Simulation summary

SrSeO₃ (strontium selenite) (P2₁/m, no. 11) / rev-vdW-DF2 / volume: 15.4 Å3/atom; vs lab value: volume = 15.29 Å³/atom (295 K, diffraction)
BaTi8S16 (P-3m1) / r2SCAN+rVV10 / Ba-5d N(EF) per eV per Ba atom: 0.078 / Ti-3d N(EF) per eV per Ti atom: 1.05 / S-3p N(EF) per eV per S atom: 0.10
Bi₂BrClO₂ (P4mm, no. 99) / r2SCAN+rVV10 / electron DOS effective mass: 0.41 m0 / effective DOS Nc (T = 300 K): 6.6e+18 cm⁻³ / splitting between the lowest and second-lowest conduction bands: 0.44 eV / hole effective mass mp*: 1.8 m0 / hole density-of-states effective mass: 5.5 m0 / effective density of states in the valence band at room temperature: 3.2e+20 cm⁻³
Ca2Rh12Si7 (P-3) / DFT-r2SCAN / unscreened plasma energy of the conduction electrons: 2.81 eV / minimum Drude plasma frequency over polarization directions: 2.57 eV / lowest plasmon energy: 18.46 eV / plasmonic quality factor −ε1/ε2 at 633 nm: 0.15 / solar-weighted absorptance of an optically thick sample: 41 % / daylight transmission at 10 nm thickness: 24 %
Bi₇In₃Mg₂Ta₃ (P4/nmm, no. 129) / DFT-r2SCAN / volume: 29.0 Å3/atom
CsMnS₃Sc (Cmcm, no. 63) / r2SCAN+rVV10 / unsigned quadrupole coupling constant (QCC) of Mn: 27.2 MHz / highest-frequency Mn NQR line: 7.98 MHz / electric field gradient Vzz at Sc: 1.92 ×10²¹ V/m² / Sc-site field-gradient asymmetry parameter: 0.49 / unsigned quadrupole coupling constant (QCC) of Sc: 10.2 MHz / highest-frequency Sc NQR line: 2.13 MHz
In2Al3PSb4 (Imm2), neutral Al vacancy (site 2 of 3), 50-atom cell / DFT-PBEsol (remark: doubtful: the moment doesn't fit the electron count, so bands are partly filled on this k-mesh) / net spin magnetization integrated over the cell: 0.749 μB / max. atomic spin moment ms: 0.084 μB
tetragonal AgAlS₂ (101)/tetragonal CuInS₂ (101) stack, lattice match 2 / r2SCAN+rVV10 (remark: this method missed its lab check) / valence band step from CuInS₂ to AgAlS₂: -1.01 eV / conduction band step from CuInS₂ to AgAlS₂: 1.16 eV
CrLa₂O₂Se₂ (P1̄, no. 2) / DFT-r2SCAN / n(La 5d) per atom summed over filled states: 1.3 / occupied La 5d band center relative to the valence band maximum: -4.28 eV / n(La 4f) per atom summed over filled states: 0.2 / occupied La 4f band center relative to the valence band maximum: -3.48 eV / n(Cr 3d) per atom summed over filled states: 4.5 / occupied Cr 3d band center relative to the valence band maximum: -1.74 eV
LiHgBiF6 (P3), +0.5% uniaxial strain along [0001] / DFT-PBEsol / volume: 12.2 Å3/atom
amorphous Al52Zr48 oxide / r2SCAN+rVV10 (remark: a learned potential made the glass) / dens.: 4.501 g/cm3 / Young's modulus: 145 GPa / avg. CN of cations: 5.56 / average bond length: 1.994 Å / ΔEf: -3.44 eV per atom
Li2Mg2PdCuSn2 (P-4m2) / DFT-r2SCAN / calculated band gap: 0.00 eV
AuCu₂In₂NiTa₂ (P4̄m2, no. 115) / DFT-r2SCAN / crystallographic density Dx: 12.73 g/cm3 / mean nearest-neighbour distance: 2.705 Å / a: 4.397 Å / unit-cell parameter c: 6.573 Å / mean Ta-site bond distance (CN = 14): 2.928 Å
CaSe (calcium selenide) (R3̄m, no. 166) / vdW-DF-cx / volume: 36.7 Å3/atom
Se₄Ti₂Zn (Fd3̄m, no. 227) / DFT-HSE06 / calculated minimum vertical gap between the valence and conduction bands: 0.95 eV
Br₄Rb₂Sr (Pbam, no. 55) / r2SCAN+rVV10 / ⟨q_Bader⟩(Rb): 0.84 e / ⟨q_Bader⟩(Sr): 1.59 e / ⟨q_Bader⟩(Br): -0.82 e
MgNb₂O₄ (Pbcm, no. 57), positive charge carriers (holes) / HSE06 with spin–orbit coupling / maximum power factor divided by relaxation time at 900 K with a Seebeck coefficient magnitude of at least 100 μV/K: 17 ×10¹⁰ W/(m K² s)
LaCrO4 (P21/c) / HSE12 (remark: doubtful) / calculated widest band gap in the vicinity of the Fermi level: 3.005 eV
BiNbO₄ (bismuth niobate) (Cmc2₁, no. 36), under biaxial strain of +2% in the (001) plane, other dimensions fixed / DFT-PBEsol / lowest ω_opt(Γ) (< 0 if imaginary): -204.7 1/cm / average high-frequency dielectric constant: 6.568 / directionally averaged long-wavelength refractive index: 2.563
CrO₇RbV₂ (P2/c, no. 13) / r2SCAN+U / average self-force constant of Rb: 37 N/m / average self-force constant of Cr: 354 N/m / average self-force constant of V: 621 N/m / average self-force constant of O: 255 N/m
LiGe (I41/a) / r2SCAN with spin–orbit coupling (remark: The undoped crystal's own electrons and holes change the coefficient by 10 μV/K or more up to 10²⁰ per cm³ at 300 K, up to 10²⁰ at 600 K and up to 10²⁰ at 900 K, and the second set's often at heavier doping and lower temperature too. Those values, of which some even have their sign reversed, hang on the overlap, and on giving electrons and holes the same relaxation time. r2SCAN can close a real gap. HSE06 gives these bands no gap) / carrier concentration n = p in the undoped material at room temperature: 1.5e+20 cm⁻³ / carrier concentration n = p in the undoped material at 600 K: 1.8e+20 cm⁻³ / carrier concentration n = p in the undoped material at 900 K: 2.5e+20 cm⁻³
PrTl3 (Pm-3m) / r2SCAN, with independent particles / film extinction coefficient at 193 nm: 1.88 / Re(ñ) of the film at 193 nm: 0.72 / layer thickness d (OD = 3, λ = 193 nm): 62 nm
Au₂Ni₂SbSn (I4mm, no. 107) / DFT-PBEsol / heat of formation: -0.12 eV per atom
Bi₁₀O₂₄Se₃ (C2, no. 5) / r2SCAN with spin–orbit coupling / hole-band spin splitting: 19 meV / CB spin splitting: 46 meV / k-linear conduction-band spin-splitting coefficient: 0.33 eV Å
MgCu9In2 (R-3m) / DFT-r2SCAN / unscreened plasma energy of the conduction electrons: 6.61 eV / minimum Drude plasma frequency over polarization directions: 6.13 eV / lowest plasmon energy: 11.56 eV / plasmonic quality factor −ε1/ε2 at 633 nm: 0.90 / solar-weighted absorptance of an optically thick sample: 22 % / daylight transmission at 10 nm thickness: 28 %
I₆O₁₈PtRb₂ (R3̄, no. 148), 300 K / DFT-r2SCAN / percentage ratio of third-order to harmonic forces under classical thermal sampling: 16 / percentage contribution of four-phonon processes to the scattering of heat-carrying phonons: 10 / coherence contribution to lattice thermal conductivity in percent: 23
GdCo3Si2 (Imma) / DFT-r2SCAN / magnetic moment: 1.17 μB per atom
Al₂C₃Ti₄W (R3m, no. 160), neutral aluminum vacancy (V_Al) (next to 6 Al and 6 Ti), 40-atom simulation cell, with respect to the elemental phases / DFT-HSE06 (remark: doubtful: it includes the strain energy of another functional's geometry) / formation energy E_f: 3.40 eV
Al₂OZr₃ (001) surface (P4₁32, no. 213), 7.3 Å thick layer / optPBE-vdW / electronic density of states near the Fermi level (within about 0.2 eV): 0.724 states/eV per atom
largely disordered La3Ta on amorphous ZrO2 / r2SCAN with HSE06 band edges (remark: a learned potential made the glass; doubtful) / p-type SBH: 4.38 eV
F₂Se₃Zn₄ (I4₁/amd, no. 141) / r2SCAN+rVV10 / crystallographic density Dx: 5.11 g/cm3 / signed distance to the hull of all other phases (positive above): 35 meV atom⁻¹ / cohesive energy of the solid: 3.24 eV per atom
BN (boron nitride) (F4̄3m, no. 216), sulfur–vacancy complex (S_N–V_N) / PBE0 (remark: S_N–v_N can rearrange into a lower defect; v_N can rearrange into a lower defect) / complex binding energy (S_N⁺ + V_N⁺ → (S_N–V_N)²⁺, positive = bound): -0.21 eV / complex binding energy (S_N⁺ + V_N⁰ → (S_N–V_N)⁺, positive = bound): 1.15 eV